Computed values

[r²SCAN] Mn6CoIr (space group Amm2): Drude plasma frequency = 2.61 eV, root mean square (RMS) electron velocity on the Fermi surface = 2.78 ×10⁵ m/s, λ × ρ0 = 21.7 ×10⁻¹⁶ Ω m², smallest principal plasma frequency = 2.00 eV, ħω_p (max) = 3.40 eV, figure of merit ρλ along the optimal transport axis = 13.9 ×10⁻¹⁶ Ω m²
[r²SCAN+U] InO6PuRh (space group P-31c): Vzz at the In nucleus = -1.10 ×10²¹ V/m², asymmetry parameter of the electric field gradient at In = 0.00, magnitude of CQ(In) = 20.5 MHz, highest ν_NQR(In) = 3.41 MHz, Vzz at the Rh nucleus = -5.00 ×10²¹ V/m², asymmetry parameter of the electric field gradient at Rh = 0.00
[HSE06] zinc telluride (ZnTe), pair made of N at the Te position and N at the Te position: spin magnetic moment in the -2 charge state = 0 μB
[r²SCAN] NbO6Ra2Yb (space group Fm-3m): electron effective mass = 14.00 m_e
[r²SCAN] AgAl3Y4 (space group P4/mmm): bulk modulus = 67 GPa
[r²SCAN+rVV10] CdZnTeSe (space group R3m), (01-18) surface, ending in CdSe over ZnTe, from the bulk band edges: valence band maximum below the vacuum level = 5.70 eV
[r²SCAN+rVV10] zirconium oxysulfide (110) (P2_13) covered by aluminum diboride (10-11) (P6/mmm) (remark: this method failed a lab check: work of separation): work of separation W_sep = 1.33 J/m2
[PBEsol] FePd3Ge4 (space group Pm): heat of formation = -0.41 eV/atom
[r²SCAN] alpha-tellurium(IV) oxide (space group P4_12_12), -2% biaxial strain parallel to (110): εs = 22.6; vs experimental value: unstrained TeO2 (P41212): static permittivity 23.4 (single crystal, 298 K)
[r²SCAN] Mg3Y2Zn3 (space group R3m): maximum ρλ over the transport axes = 16.9 ×10⁻¹⁶ Ω m²
[r²SCAN+rVV10] C3H4N6O (space group P2_1/c): heat of formation = 0.15 eV/atom
[r²SCAN] Fe2Rh (space group Cmmm): real dielectric function ε1(633 nm) = 2.7, absorptive part ε2 of the complex permittivity for 633 nm light = 25
[r²SCAN+rVV10] BST50 (100) (I4mm) [perovskite (110)] covered by cesium chloride (110) (Pm-3m): work of separation W_sep = 0.44 J/m2, minimum atom–atom distance between film and substrate = 2.94 Å, interfacial dipole = -1.05 eV
[r²SCAN] Ba2O6PbTi (space group P6_3/mmc): calculated density = 7.08 g/cm^3, cohesive energy = 5.51 eV/atom
[r²SCAN] Ge2MnNa2S6 (space group Cc): Vzz at the Mn nucleus = -1.20 ×10²¹ V/m², asymmetry parameter of the electric field gradient at Mn = 0.64, magnitude of CQ(Mn) = 9.54 MHz, highest ν_NQR(Mn) = 2.68 MHz
[r²SCAN+rVV10] S3TeTi2 (space group Pm): heat of formation = -1.35 eV/atom
[r²SCAN] GaSi3Sr2Zn4 (space group P-4m2): interband imaginary permittivity ε″ at 0.5 eV = 32, interband imaginary permittivity ε″ at 0.75 eV = 18, interband imaginary permittivity ε″ at 1 eV = 14, interband imaginary permittivity ε″ at 1.25 eV = 12, interband imaginary permittivity ε″ at 1.5 eV = 11, interband imaginary permittivity ε″ at 2 eV = 17
[r²SCAN with HSE06 band edges] Cd2Si2AsP3 (space group C2), Cr on Cd's site: ZPL energy for hole capture by the -1 charge state = 1.47 eV, Franck-Condon shift dFC for capture of a hole by a center of charge -1 = 0.11 eV, photoluminescence peak energy for radiative recombination of a valence-band hole with the defect in charge state -1 = 1.35 eV, PL FWHM (300 K, hole capture, initial charge -1) = 0.18 eV
[r²SCAN + SOC] Ba2GaHO14P4 (space group P-1): spin-orbit-induced spin splitting in the valence band = 0.00 meV, VB spin-splitting coefficient α = 0.00 eV Å, spin-orbit-induced spin splitting in the conduction band = 0.00 meV, spin-splitting parameter α of the conduction band = 0.00 eV Å
[r²SCAN with HSE06 band edges] ordered inverse spinel dizinc stannate (space group P4_122), Li at the Zn position, Wyckoff site 4a, x = 0, y = 0.22, z = 0: ε(0/-) − Ev = 0.88 eV, Ec − ε(0/-) = 2.38 eV
[r²SCAN] LaPt5/germanium (111): interface energy E_int = -0.09 J/m2
[r²SCAN] palladium(II) sulfate (PdSO4) (space group C2/c): εs = 5.6
[r²SCAN] Ta5NbC6 (space group C2/m): heat of formation = -0.68 eV/atom
[HSE06+D3] ICl3 (space group Pnma): average volume per atom = 28.4 Å³ per atom; vs experimental value: ICl3 (P-1): volume 30.47 Å³/atom (diffraction)